Simulation summary

Within r²SCAN, tetragonal Ga₃AsP₂ in No. 119 is found to have a crystallographic density D_x of 4.55 g/cm^3, a decomposition energy (negative if stable) of 7 meV per atom and a cohesive energy per atom of 3.52 eV/atom.

HfNbC2 in P-3m1 was studied in GGA-PBEsol, where its C13 equals 112.7 GPa, its C33 equals 651.9 GPa, its C44 equals 112.9 GPa, its direction-averaged Drude plasma frequency equals 4.637 eV, its free-carrier plasma energy in the ab plane equals 4.854 eV and its Drude plasma energy ħω_p along the c axis equals 4.170 eV.

Within r²SCAN, tetragonal Ca₅Ti₂N₁₀ in No. 139 is found to have a crystallographic density D_x of 3.15 g/cm^3, a cohesive energy per atom of 5.04 eV/atom and a DOS at the Fermi level of 0.06 per eV per atom.

Within r²SCAN, orthorhombic NaGaI₂ in No. 63 is found to have a high-frequency dielectric constant ε_∞ of 5.87.

cubic NaMgHg₂ in No. 225 was studied in r²SCAN, where its crystallographic density D_x equals 8.42 g/cm^3, its decomposition energy (negative if stable) equals 26 meV per atom, its cohesive energy per atom equals 1.15 eV/atom and its DOS at the Fermi level equals 0.34 per eV per atom.

CuAlO₂–CuGaO₂ alloy (50% CuGaO₂) doped with Mg to 10^20.7 cm⁻³, grown at 700 °C, anion share 0.6, copper share 1 and a hydrogen partial pressure of 10^−2 bar, with a post-growth anneal at 600 °C was studied in r²SCAN (remark: hydrogen from H2 or its compound with the anion, whichever gives it the lower chemical potential), where its log₁₀ of the free-hole density n_h in cm⁻³ equals 19.04 and its acceptor depth equals 0.497 eV.

trigonal GdRhC₆ in No. 164 was studied in r²SCAN, where its average volume per atom equals 12.3 Å³/atom.

Within GGA-PBE, alpha-Zr in P63/mmc (+2% biaxial strain in the (0001) plane) is found to have a density of states N(E) averaged over approximately E_F ± 0.2 eV of 0.999 states/eV per atom, a Fermi-surface average of v_F of 2.907 10⁵ m/s, a direction-averaged Drude plasma frequency of 3.946 eV, a free-carrier plasma energy in the ab plane of 3.912 eV, a Drude plasma energy ħω_p along the c axis of 4.014 eV and a direction-averaged ρλ of 14.23 10⁻¹⁶ Ω m².

Ra3MoO6 in C2/m was studied in r²SCAN, where its average volume per atom equals 18.0 Å³/atom.

rhombohedral Lu₂(BO₃)F₃ in No. 155 was studied in HSE, where its magnetic moment equals 0.00 Bohr magnetons per atom.

A sheet of TaS2 in R-3m (3 layers) was studied in PBE+D3(BJ), where its energy of cleavage equals 0.59 J/m2.

Experimentally, unstrained BeTe (F-43m) has a bulk modulus of 66.8 GPa. cubic BeTe (beryllium telluride) in No. 216 (+2% strain applied along the [111] axis) was studied in GGA-PBEsol, where its K_0 equals 58 GPa.

cubic VW in No. 221 was studied in GGA-PBEsol, where its K_0 equals 265 GPa.

Ni5B in Cmcm was studied in r²SCAN, where its ΔH_f equals -0.09 eV/atom.

orthorhombic Mg₂Ru₂SiB in No. 22 was studied in r²SCAN, where its ΔH_f equals -0.32 eV/atom.

monoclinic MgMnI₅ in No. 8 was studied in r²SCAN+rVV10, where its crystallographic density D_x equals 4.91 g/cm^3, its decomposition energy (negative if stable) equals 91 meV per atom, its cohesive energy per atom equals 2.57 eV/atom and its DOS at the Fermi level equals 0.59 per eV per atom.

Within r²SCAN, orthorhombic KAsSe₂ in No. 40 is found to have a ΔH_f of -0.70 eV/atom.

Within GGA-PBEsol, trigonal GaBPSb in No. 156 (pressure: 1.5 GPa) is found to have a min. optical phonon freq. at Γ (imag. as negative) of 72.47 cm-1, an average lattice thermal conductivity at 300 K of 70.59 W/mK, a κ_L perpendicular to c at 300 K of 77.26 W/mK, a lattice thermal conductivity κ_L along c at 300 K of 57.27 W/mK and a Tr(κ_L)/3 at 300 K with zero isotopic mass variance of 74.35 W/mK.

Zr3In4 in P4/mbm was studied in r²SCAN, where its ΔH_f equals -0.24 eV/atom.

hexagonal Li₃Ni₂Cu₃ in No. 189 was studied in PET-OMat, where its MLIP-predicted thermal pressure coefficient αK_T at 300 K equals 3.99 MPa/K.

As measured, CoV2O6 (C2) has a volume of 11.12 Å³/atom (diffraction). CoV2O6 in C2/c was studied in r²SCAN+U, where its average volume per atom equals 10.4 Å³/atom.

orthorhombic CsNbO₂F₂ in No. 38 was studied in r²SCAN, where its average volume per atom equals 17.3 Å³/atom.

tetragonal KAgTe in No. 129 was studied in r²SCAN+rVV10, where its calculated minimum direct band gap equals 1.28 eV.

Within r²SCAN+rVV10, In4I3Cl in Pm is found to have a ΔH_f of -0.62 eV/atom.

defect chalcopyrite CdAl2Te4 in I-4 was studied in r²SCAN, static, by perturbation theory, where its static Kurtz–Perry effective NLO coefficient d_KP equals 35.73 pm/V and its maximum static SHG coefficient for parallel polarizations equals 48.82 pm/V.

Within r²SCAN+U, Cs3NiO2(O2)2 in P-1 is found to have a calculated minimum direct band gap of 0.71 eV.

Experiment gives SnAs (Fm-3m) a Debye temperature of 235 K (calorimetric). Within PET-OMat-S (machine-learned potential), rock-salt SnAs in Fm-3m is found to have an isotropic aggregate V_P of 4.213 km/s, a S-wave velocity of the polycrystalline material of 2.418 km/s and a Debye temperature from elastic constants of 275.9 K.

Within r²SCAN+rVV10, In2SeS in R3m is found to have a calculated direct band gap of 0.857 eV.

Within HSE, K3CuC4 in R-3m is found to have a calculated minimum direct band gap of 4.14 eV.

Within GGA-PBEsol, WIr2Ti in P4/mmm is found to have a min. optical phonon freq. at Γ (imag. as negative) of 92.32 cm-1, a phonon-induced electrical resistivity parallel to the basal plane at 300 K of 18.41 uOhm cm, a phonon resistivity ρ_ph parallel to c at T = 300 K of 22.65 uOhm cm, an EPC constant λ of 0.726 and an electron MFP at 300 K of 4.906 nm.

melilite-type Ca₂MgGe₂O₇ was studied in r²SCANh, where its ΔH_f equals -2.58 eV/atom.

orthorhombic Li₂Hg₂O₃ in No. 63 was studied in r²SCAN, where its crystallographic density D_x equals 7.36 g/cm^3, its decomposition energy (negative if stable) equals 45 meV per atom and its cohesive energy per atom equals 2.93 eV/atom.